DFT results

V6C2N in P-31m / isotropic Eliashberg theory in r2SCAN / Tc (iso. Eliashberg, r2SCAN): 0.4 K
Zr3S4Te2 in P-3m1, -0.5% biaxial strain in the (0001) plane / r2SCAN+rVV10 / lattice strain perpendicular to the (0001) planes: 0.247 %
K2AcAlSe4 in P2/m / r2SCAN / lowest zone-centre optic mode frequency (negative when imaginary): -82.68 cm⁻¹
Zr4FeNiBi2 in Pm / rVV10 / average volume per atom: 21.6 Å^3/atom
MoCuAl2 in P4/mmm / HISS / transverse acoustic velocity vT in polycrystalline form: 4.035 km/s / Debye temperature derived from elastic moduli: 553.7 K
CaLaAlO4 in I4mm / r2SCAN+SOC / valence-band spin splitting: 0.00 meV / energy separation of the spin-split conduction bands: 0.00 meV
CsAg5Te3 in P42/mnm / r2SCAN / cell parameter a: 14.800 angstrom / lattice constant c: 4.604 angstrom [experiment: a = 14.672, c = 4.601 Å (diffraction)]
Cu5Pt6Pd in P2/m / r2SCAN / EFG Vzz (Pd): 0.97 ×10²¹ V/m² / Pd NQCC (absolute value): 15.5 MHz / highest zero-field quadrupole resonance frequency of the Pd nuclei: 4.20 MHz
CoFe3Mn in Imm2, (100) facet, 4.8 Å film / HISS (remark: doubtful: the cells may differ in a second way, such as a distortion that only some of them made, so their differences needn't come from the stated change) / net magnetic moment μ: 3.01 μB per atom
InAu3Ca4 in Pmm2 / r2SCAN / total DOS at the Fermi energy calculated with SOC: 0.57 per eV per atom
Ag3SeF8 in C222 / r2SCAN / computed E_gap: 0.00 eV
Mn4ZnSnC2 in P-6m2 / r2SCAN / elastic constant C11: 220 GPa / elastic constant C12: 64.8 GPa / elastic constant C13: 43.6 GPa / elastic constant C33: 195 GPa / elastic constant C44: 55.1 GPa